First-principles data

TlNaK$_{2}$Cl$_{6}$ (P2$_{1}$/c) / r2SCAN+rVV10 / Na quadrupolar coupling magnitude 0.419 MHz / highest Na NQR frequency 0.224 MHz / principal EFG component V$_{zz}$ at the Tl site 2.43 ×10²¹ V/m² / η$_{Q}$(Tl) 0.82
Pu$_{5}$Si$_{3}$ (I4/mcm) / DFT (r2SCAN) / ρ$_{calc}$ 11.6 g/cm3 [expt.: density 11.98 g/cm³ (tetragonal)]
potassium hydrogen pyrosulfate (P2$_{1}$/c) / DFT (r2SCAN) / largest ω$_{LO}$ among the polar modes 2822 cm^-1
CuAu-type PtNi, Cd incorporated on the Pt sublattice (Cd$_{Pt}$), 25% Cd / vdW-DF-cx+SOC (remark: doubtful) / D(E) averaged from about 0.4 eV below to about 0.4 eV above E$_{F}$ 1.311 states/eV per atom / total spin moment per cell 1.536 μ_B / maximum local spin moment 0.294 μ_B
NiAs-type BiRh (P6$_{3}$/mmc), (10$\bar{1}$0) surface plane, outermost layer Bi, subsurface 2 Rh / DFT (r2SCAN) / E$_{surf}$ 0.84 J/m²
C15 Al$_{2}$Ho, +3.6% uniaxial strain along [001] / SCAN+rVV10 (remark: not the ground state) / D(E) averaged from about 0.2 eV below to about 0.2 eV above E$_{F}$ 1.625 states/eV per atom / spin polarization P close to the Fermi level -70.59 % / maximum local spin moment 3.829 μ_B [expt.: unstrained Al2Ho (Fd-3m): ordered moment 8.6 μB (for Ho, polarized neutron diffraction)]
Ga$_{4}$SrO$_{7}$ (Pmn2$_{1}$) / DFT (r2SCAN) / single-crystal elastic constant C44 24.9 GPa / single-crystal elastic constant C55 30.0 GPa / single-crystal elastic constant C66 15.1 GPa
Nb4W3Cr (P4/mmm) / DFT (r2SCAN) / maximum ρλ over the transport axes 11.3 ×10⁻¹⁶ Ω m²
ordered ScGa$_{1.5}$Al$_{0.5}$ (P6$_{3}$/mmc) / DFT (r2SCAN) / per-atom electron population of the occupied Al(3p) states 2.2 / occupied Al 3p band center relative to the Fermi level -3.87 eV
CuP2 (P21/c), holes / HSE06+SOC / maximum power factor divided by relaxation time at 300 K with a Seebeck coefficient magnitude of at least 100 μV/K 25 ×10¹⁰ W/(m K² s)
rutile-type manganese difluoride / DFT (PBE) / μ$_{spin}$(Mn) 4.17 μ_B [expt.: ordered moment 5 μB (rutile, for Mn)]
Rb$_{5}$ClF$_{4}$ (C2/m) / r2SCAN+rVV10 / effective mass of electrons 0.47 m0
VCr2 (Fd-3m) / hybrid DFT (HSE06) / D(E) averaged from about 0.2 eV below to about 0.2 eV above E$_{F}$ 0.702 states/eV per atom
CaY4Pt5 (P4/mmm) / DFT (r2SCAN) / minimum Y–Pt interatomic distance 2.93 Å / minimum Ca–Pt interatomic distance 3.11 Å
C$_{3}$H$_{5}$KO$_{4}$ (P2$_{1}$/c) / r2SCAN+rVV10 / distance to the convex hull 143 meV/atom / cohesive energy (E$_{coh}$) 4.56 eV atom⁻¹ / ρ$_{calc}$ 1.91 g/cm3
Eu$_{2}$KSi$_{4}$O$_{10}$F (P2$_{1}$/c) / DFT (r2SCAN) / E$_{form}$ -3.14 eV atom⁻¹
Mg$_{3}$SnO$_{4}$ (P$\bar{4}$m2) / MACE-MPA-0 (machine-learned potential) / lowest q = 0 optical phonon frequency ν$_{opt}$ (minus sign if imaginary) 24.70 cm^-1
MgPbI$_{4}$ (C2/m) / r2SCAN+rVV10 / minimum Mg–I interatomic distance 2.93 Å / minimum Pb–I interatomic distance 3.20 Å
A15 Zr3Sn (Pm-3n), (310) surface / DFT (r2SCAN) / E$_{surf}$ 1.62 J/m²
Zn2Sn2AsP3 (C2), Ni on Sn's site, in the growth that favours it most / r2SCAN with HSE06 band edges (remark: further charges may be stable) / formation energy at the VBM for charge state +2 2.26 eV / formation energy at the VBM for charge state -1 2.34 eV / formation energy at the VBM for charge state -2 3.32 eV / formation energy at the VBM for charge state -3 5.04 eV
PtV$_{3}$Nb$_{2}$ (P6$_{3}$/mmc) / DFT (r2SCAN) / interband contribution to ε$_{2}$ at 0.5 eV 95 / interband contribution to ε$_{2}$ at 0.75 eV 58 / interband contribution to ε$_{2}$ at 1 eV 50 / interband contribution to ε$_{2}$ at 1.25 eV 43 / interband contribution to ε$_{2}$ at 1.5 eV 37 / interband contribution to ε$_{2}$ at 2 eV 32
vanadium(IV) sulfide (P$\bar{6}$m2) / r2SCAN+rVV10 / cell volume per atom 19.2 Å³/atom
Ba2LaYS4 (P2/m) / r2SCAN+rVV10 / D(E$_{F}$) 0.37 per eV per atom
Cu$_{2}$K$_{2}$Te$_{5}$ (Cmcm) / r2SCAN+rVV10 / Cu 3d PDOS at E$_{F}$ (states/eV/Cu atom) 0.069 / Te 5s PDOS at E$_{F}$ (states/eV/Te atom) 0.003 / Te 5p PDOS at E$_{F}$ (states/eV/Te atom) 0.095
Nb$_{10}$Sr$_{22}$O$_{47}$ (P1) / hybrid DFT (HSE06) / calculated energy gap 4.14 eV
C$_{6}$H$_{14}$O$_{9}$ (C2/c) / r2SCAN+rVV10 / rate of change of the band gap with pressure 8.4 meV/GPa / calculated derivative of the band gap with respect to ln V -0.14 eV / calculated change in the smallest direct energy gap per unit volumetric strain 0.39 eV / bulk modulus B 17.1 GPa
Al$_{3}$Er$_{2}$Si$_{2}$ (C2/m) / DFT (r2SCAN) / real part of the dielectric function at 633 nm 4.8 / imaginary part of the dielectric constant at a wavelength of 633 nm 29
calcium thiocyanate (C2/c) / r2SCAN+rVV10 / ρ$_{calc}$ 2.20 g/cm3 / E$_{hull}$ (compound itself excluded from the hull) 188 meV/atom / cohesive energy (E$_{coh}$) 5.30 eV atom⁻¹
CuBiSrS$_{3}$ (Cmcm) / r2SCAN shifted to the HSE06 gap+SOC / a-axis refractive index at 589 nm 3.45 / real part of the refractive index for E ∥ b at 589 nm 3.27 / refractive index along the c axis at 589 nm 4.03
C$_{12}$H$_{13}$ClN$_{2}$O (Pmn2$_{1}$) / r2SCAN+rVV10 / minimum H–N interatomic distance 1.06 Å / minimum C–H interatomic distance 1.08 Å / minimum C–O interatomic distance 1.22 Å / minimum C–N interatomic distance 1.34 Å / minimum H–Cl interatomic distance 1.96 Å
chalcopyrite LISe, at 300 K / r2SCAN+rVV10 / phonon frequency below which 50% of the heat is carried 32 cm^-1 / phonon frequency below which 90% of the heat is carried 71 cm^-1
ScKGeCl$_{6}$ (P$\bar{3}$1c) / r2SCAN+rVV10 / principal EFG component V$_{zz}$ at the Cl site -6.26 ×10²¹ V/m² / η$_{Q}$(Cl) 0.53 / Cl quadrupolar coupling magnitude 12.4 MHz / highest Cl NQR frequency 6.47 MHz